First-principles data

| Formula | Symmetry | Case | expt. | Method | Remark | Result |
|---|---|---|---|---|---|---|
| Ru7B3 | P63mc | - | - | r2SCAN meta-GGA | - | S_vib at 50 K 15 J/(mol K); S_vib at 100 K 67 J/(mol K); S_vib at 200 K 170 J/(mol K); S_vib at 298 K 248 J/(mol K); S_vib at 600 K 407 J/(mol K); S_vib at 1000 K 530 J/(mol K) |
| Sc2Fe3Ru | P63/mmc | - | - | r2SCAN meta-GGA | - | E above hull 21 meV/atom; cohesive energy 4.98 eV/atom; density of states at the Fermi energy 0.44 per eV per atom; bare electronic specific heat coefficient γ 6.18 mJ/(mol K²); ρ 6.56 g/cm³ |
| amorphous Si₀.₅₄Na₀.₃Al₀.₁₆O₁.₄₇ | - | - | - | r2SCAN+rVV10 | a learned potential made the glass | S_vib at T = 300 K 2.02 k_B per atom; ZPE 91.5 meV/atom |
| CaScIrO6 | P-31c | - | - | r2SCAN meta-GGA | - | constant-volume heat capacity at 50 K 27.0 J/(mol K); constant-volume heat capacity at 100 K 70.2 J/(mol K); constant-volume heat capacity at 200 K 136.8 J/(mol K); constant-volume heat capacity at 298 K 172.8 J/(mol K); constant-volume heat capacity at 600 K 208.8 J/(mol K); constant-volume heat capacity at 1000 K 218.7 J/(mol K) |
| Ca₃Zn₃Si | C2/m, no. 12 | - | - | r2SCAN meta-GGA | - | E above hull 67 meV/atom; cohesive energy 2.54 eV/atom; density of states at the Fermi energy 0.54 per eV per atom; bare electronic specific heat coefficient γ 8.89 mJ/(mol K²); ρ 3.52 g/cm³ |
| LuCoGa₅ | P4/mmm, no. 123 | - | - | r2SCAN meta-GGA | - | S_vib at 50 K 23.8 J/(mol K); S_vib at 100 K 83.3 J/(mol K); S_vib at 200 K 179.9 J/(mol K); S_vib at 298 K 244.3 J/(mol K); S_vib at 600 K 363.3 J/(mol K); S_vib at 1000 K 451.5 J/(mol K) |
| WSe2 | P-6m2 | - | WSe2 (P63/mmc): heat capacity 72.6 J/(mol K) (298.15 K) | r2SCAN+rVV10 | - | constant-volume heat capacity at 50 K 16.5 J/(mol K); constant-volume heat capacity at 100 K 42.0 J/(mol K); constant-volume heat capacity at 200 K 63.3 J/(mol K); constant-volume heat capacity at 298 K 69.3 J/(mol K); constant-volume heat capacity at 600 K 73.5 J/(mol K); constant-volume heat capacity at 1000 K 74.4 J/(mol K) |
| Be₂PN₃ | Cmc2₁, no. 36 | - | linear thermal expansion coefficient 6.57 10⁻⁶/K (323 to 1173 K, high-temperature powder X-ray diffraction) | r2SCAN meta-GGA | - | orientation-averaged linear thermal expansion coefficient αL(300 K) 3.753 ×10⁻⁶ K⁻¹; mean Gruneisen parameter ⟨γ⟩ (300 K) 0.997; Cp (300 K) 73.68 J/(mol K); standard entropy at 298.15 K 38.712 J/(mol K) |
| CaLaNb₂O₆ | R32, no. 155 | - | - | PBEsol+DMFT | - | γel 13.80 mJ/(mol K²) |
| AgMnSeF₂ | P4/mmm, no. 123 | - | - | r2SCAN meta-GGA | - | E above hull 95 meV/atom; cohesive energy 3.76 eV/atom; density of states at the Fermi energy 0.23 per eV per atom; bare electronic specific heat coefficient γ 2.70 mJ/(mol K²); ρ 5.65 g/cm³ |
| Ga₂Al | C2/m, no. 12 | - | - | r2SCAN meta-GGA | - | E above hull 65 meV/atom; cohesive energy 3.02 eV/atom; density of states at the Fermi energy 0.33 per eV per atom; bare electronic specific heat coefficient γ 2.31 mJ/(mol K²); ρ 5.40 g/cm³ |
| orthorhombic osmium(VI) fluoride (OsF6) | - | - | OsF6 (cubic, Im-3m): standard entropy 58.8 cal/(mol K) (298 K) | r2SCAN+rVV10 | - | S_vib at 50 K 30.1 J/(mol K); S_vib at 100 K 70.0 J/(mol K); S_vib at 200 K 138.6 J/(mol K); S_vib at 298 K 190.4 J/(mol K); S_vib at 600 K 297.5 J/(mol K); S_vib at 1000 K 382.9 J/(mol K) |
| Ca₅IrAu₂ | Pbam, no. 55 | - | - | r2SCAN meta-GGA | - | E above hull 38 meV/atom; cohesive energy 3.62 eV/atom; density of states at the Fermi energy 0.38 per eV per atom; bare electronic specific heat coefficient γ 7.20 mJ/(mol K²); ρ 6.09 g/cm³; E_form (SOC) -0.567 eV/atom |
| Ca₁₂Au₆Al | Im3̄, no. 204 | - | - | r2SCAN meta-GGA | - | E above hull 84 meV/atom; cohesive energy 3.14 eV/atom; density of states at the Fermi energy 0.75 per eV per atom; bare electronic specific heat coefficient γ 33.4 mJ/(mol K²); ρ 4.99 g/cm³; E_form (SOC) -0.559 eV/atom |
| ordered Hf₂BiSb₀.₅As₀.₅ | P3̄m1, no. 164 | - | - | r2SCAN meta-GGA | - | E above hull 52 meV/atom; cohesive energy 4.96 eV/atom; density of states at the Fermi energy 0.28 per eV per atom; bare electronic specific heat coefficient γ 2.68 mJ/(mol K²); ρ 11.63 g/cm³; E_form (SOC) -0.525 eV/atom |
| Ba₂FeS₃ | Pnma, no. 62 | - | - | r2SCAN+rVV10 | - | constant-volume heat capacity at 50 K 48.6 J/(mol K); constant-volume heat capacity at 100 K 96.6 J/(mol K); constant-volume heat capacity at 200 K 131.4 J/(mol K); constant-volume heat capacity at 298 K 141.0 J/(mol K); constant-volume heat capacity at 600 K 147.6 J/(mol K); constant-volume heat capacity at 1000 K 148.8 J/(mol K) |
| infinite-layer CaCuO₂ | - | -1.6% equibiaxial strain in (110) | - | PBEsol+DMFT | - | γel 3.672 mJ/(mol K²) |
| B2 ScCo | - | - | - | r2SCAN meta-GGA | - | S_vib at 50 K 2.8 J/(mol K); S_vib at 100 K 15.0 J/(mol K); S_vib at 200 K 39.8 J/(mol K); S_vib at 298 K 57.6 J/(mol K); S_vib at 600 K 91.0 J/(mol K); S_vib at 1000 K 116.2 J/(mol K) |
| BiZn2RhO5 | Cmcm | - | - | PET-MAD, harmonic, on a structure that the potential relaxed and DFT didn't | - | MLIP ratio of the top to the bottom of the first phonon gap (1 if gapless) 1; zero-point energy from a machine-learned potential 59.1 meV/atom; vibrational entropy at 298 K from a machine-learning potential 199.8 J/(mol K) |
| Ag3Zn2Ga6 | R-3m | - | - | r2SCAN meta-GGA | - | E above hull 90 meV/atom; cohesive energy 2.53 eV/atom; density of states at the Fermi energy 0.30 per eV per atom; bare electronic specific heat coefficient γ 7.8 mJ/(mol K²); ρ 7.84 g/cm³ |
| TiVN2 | I41/amd | - | - | r2SCAN, quasi-harmonic to first order, at constant pressure, with the electrons' part, if any | - | Cp(300 K) from r2SCAN 75.6 J/(mol K) |
| Ca2Y3S6 | C2/m | - | - | r2SCAN meta-GGA | - | E above hull 4 meV/atom; cohesive energy 5.52 eV/atom; density of states at the Fermi energy 0.24 per eV per atom; bare electronic specific heat coefficient γ 6.2 mJ/(mol K²); ρ 3.40 g/cm³ |
| amorphous As₂₆Sb₃₁Se₃₂Te₁₁ | - | - | - | r2SCAN+rVV10 | a learned potential made the glass | S_vib at T = 300 K 5.36 k_B per atom; ZPE 22.3 meV/atom |
| amorphous As₁₆Se₂₆Te₅₈ | - | - | - | r2SCAN+rVV10 | a learned potential made the glass | S_vib at T = 300 K 5.81 k_B per atom; ZPE 19.7 meV/atom |
| CrB-type calcium monosilicide (CaSi) | - | - | heat capacity 46.42 J/(mol K) (orthorhombic, 298.15 K) | r2SCAN meta-GGA | - | constant-volume heat capacity at 50 K 7.8 J/(mol K); constant-volume heat capacity at 100 K 25.8 J/(mol K); constant-volume heat capacity at 200 K 41.0 J/(mol K); constant-volume heat capacity at 298 K 45.6 J/(mol K); constant-volume heat capacity at 600 K 48.8 J/(mol K); constant-volume heat capacity at 1000 K 49.4 J/(mol K) |
| PtIrNi | P3m1 | - | - | PBEsol+DMFT | - | γel 15.519 mJ/(mol K²) |
| TaV2S3Se3 | Cm | - | - | PBEsol+DMFT | - | γel 35.964 mJ/(mol K²) |
| CoAg₆Al | P4/mmm, no. 123 | +1.5% equibiaxial strain in (001) | - | PBEsol+DMFT | - | γel 39.800 mJ/(mol K²) |
| WCo₈ | I4/mmm, no. 139 | - | - | r2SCAN meta-GGA | - | E above hull 148 meV/atom; cohesive energy 4.94 eV/atom; density of states at the Fermi energy 0.99 per eV per atom; bare electronic specific heat coefficient γ 21.06 mJ/(mol K²); ρ 10.71 g/cm³; E_form (SOC) 0.150 eV/atom |
| Sc₃HfIn | P2₁/m, no. 11 | - | - | r2SCAN meta-GGA | - | E above hull 76 meV/atom; cohesive energy 4.40 eV/atom; density of states at the Fermi energy 0.80 per eV per atom; bare electronic specific heat coefficient γ 9.45 mJ/(mol K²); ρ 6.19 g/cm³; E_form (SOC) -0.233 eV/atom |
| La2Pd2Cu15 | R-3m | - | - | r2SCAN meta-GGA | - | E above hull 38 meV/atom; cohesive energy 4.09 eV/atom; density of states at the Fermi energy 0.31 per eV per atom; bare electronic specific heat coefficient γ 13.9 mJ/(mol K²); ρ 8.81 g/cm³ |
| Y2ScPdGa3Ge2 | Amm2 | - | - | r2SCAN meta-GGA | - | E above hull 20 meV/atom; cohesive energy 4.44 eV/atom; density of states at the Fermi energy 0.41 per eV per atom; bare electronic specific heat coefficient γ 8.82 mJ/(mol K²); ρ 6.61 g/cm³ |